Simulation summary

Crystal & Space group & Theory & Remark & Result & experiment \\
\hline
rhombohedral GaCuIrSr & #160 & DFT-r2SCAN & metallic, and in good metals electrons carry most of the heat & Pugh ratio (K/G) 2.77; longitudinal elastic wave velocity (v$_l$) 3.74 km/s; shear sound velocity 1.85 km/s; Debye sound velocity v$_D$ 2.07 km/s; θ$_D$ 222 K; κ$_{min}$ 0.54 W/m·K & - \\
monoclinic Sc$_4$Te$_4$Se & #12 & r²SCAN+rVV10 & - & bulk modulus K 54 GPa & - \\
monoclinic C$_{18}$H$_{20}$N$_2$O$_6$S$_2$ & #5 & DFT-HSE06 & - & calculated smallest direct gap 4.17 eV; calculated fundamental gap including spin–orbit effects 4.16 eV & - \\
triclinic C$_{32}$H$_{22}$Br$_2$O$_2$ & #2 & HSE06+D3(BJ) & doubtful & hole effective mass (harmonic mean over directions) 1.436 m0 & - \\
monoclinic Sr$_6$Se$_5$ & #12 & r²SCAN + SOC & The undoped crystal's own electrons and holes change the coefficient by 10 μV/K or more up to 10¹⁸ per cm³ at 300 K, up to 10²⁰ at 600 K and up to 10²⁰ at 900 K, and the second set's often at heavier doping and lower temperature too. Those values, of which some even have their sign reversed, hang on the gap, and on giving electrons and holes the same relaxation time. r2SCAN usually makes a gap too narrow. HSE06 gives these bands a gap of 0.71 eV & undoped conductivity σ divided by scattering time τ at 300 K 0.0020 ×10¹⁸ per Ω m s; undoped conductivity σ divided by scattering time τ at 600 K 0.31 ×10¹⁸ per Ω m s; undoped conductivity σ divided by scattering time τ at 900 K 1.9 ×10¹⁸ per Ω m s & - \\
monoclinic Al$_2$Au$_4$Sr$_3$ & #12 & DFT-r2SCAN & - & width of the hyperbolic region 0.00 eV; mean ε2 over 800–2500 nm (interband only, no Drude term) 38 & - \\
Ga2GeSe & P-4m2 & r²SCAN+rVV10 & - & modulus of elasticity in shear 37 GPa; Young's modulus E 94 GPa & - \\
hexagonal Al$_9$Fe$_2$Ba & #191 & DFT-r2SCAN & With all its spins parallel, the crystal lies 29 meV per spin above this order in r2SCAN, which is far less than in the model. So its spins don't follow the model, and none of these values can be relied on & spin-wave bandwidth 289 meV; spin-wave velocity v$_{sw}$ (maximum) 110 km/s; lowest magnon velocity 85 km/s & - \\
yavapaiite-type BaSnP$_2$O$_8$ & - & DFT-r2SCAN & - & cell volume per atom 14.2 A^3/atom & volume = 14.13 Å³/atom (293 K, diffraction) \\
Cu3Si & I4/mmm & DFT-r2SCAN & - & relative increase in electrical resistivity with temperature at 300 K 0.38 % per K; resistivity ρ at T = 77 K 0.75 micro-ohm cm; ρ$_{wire}$ (8 nm, 300 K, best of three axes) 16 micro-ohm cm; current-weighted carrier mean free path ℓ (300 K) 16 nm; Drude relaxation time at 300 K 16 fs; electronic thermal conductivity κ$_e$ at 300 K estimated using the Wiedemann-Franz law 130 W/m·K & - \\
orthorhombic WTi$_3$O$_8$ & #71 & SevenNet-l3i5 (machine-learned potential) & - & lowest zone-center optical phonon frequency (negative if imaginary) -185.0 cm-1 & - \\
melt-quenched amorphous BCN (atomic ratio B:C:N = 66:8:26, 3.087 g/cc) & - & r²SCAN+rVV10 & a learned potential made the glass; the glass is under strong stress & Cahill–Pohl κ$_{min}$ at 300 K 1.9 W/m·K; high-T Cahill-Watson-Pohl minimum thermal conductivity 5.3 W/m·K; longitudinal sound speed c$_L$ 14.6 km/s; transverse sound velocity v$_t$ 8.92 km/s & - \\